First-principles data

With HSE06, we obtain for RbNaPa2S5 [I4/mcm] a theoretical energy gap of 0.78 eV.
With HSE06, we obtain for MnS2 [P6_3mc, no. 186] a theoretical energy gap of 0.72 eV. When MnS2 (Pa-3) is measured, the band gap is 2.0 eV (approximate value quoted from Zhou et al.).
With HSEsol, we obtain for Hf2La2O7 pyrochlore a theoretical energy gap of 5.86 eV. Experimentally, Hf2La2O7 (pyrochlore, Fd-3m) has an optical gap of 5.55 eV (film, indirect, annealed at 950 C, transmittance Tauc plot).
With r2SCAN, we obtain for Ca4NiO6 [R-3c, no. 167] a theoretical energy gap of 1.79 eV.
With PBEsol, we obtain for the (110) AlIr2Mo surface [P4/mmm, no. 123] (8.0 Å film) a theoretical energy gap of 0.00 eV.
Calculations on A15 Cr3Rh (-1% biaxial strain in the (001) plane) with r²SCAN-L yield a theoretical energy gap of 0.00 eV. Experimentally, unstrained Cr3Rh (A15, Pm-3n) has a band gap of 0 eV (a metal, no gap).
With r²SCANh, we obtain for C4H12P10S8 [P-1, no. 2] (at 2 GPa) a theoretical energy gap of 1.11 eV.
With HSE06, we obtain for Ba4OSe3 [R-3m] a theoretical energy gap of 2.79 eV.
Calculations on CuInSSe2Ti [Cmcm, no. 63] with HSE06 yield a theoretical energy gap of 0.16 eV.
With HSE06, we obtain for defect chalcopyrite HgGa2Se4 [I-4] a theoretical energy gap of 1.90 eV. In experiments on it, the band gap is 1.95 eV (300 K, unpolarized, optical absorption).
Calculations on KNaIn2Br4 [P2/m] with BLYP yield a theoretical energy gap of 2.51 eV.
Calculations on AlO8RbSe2 [P-3m1, no. 164] with HSE06 yield a theoretical energy gap of 5.24 eV.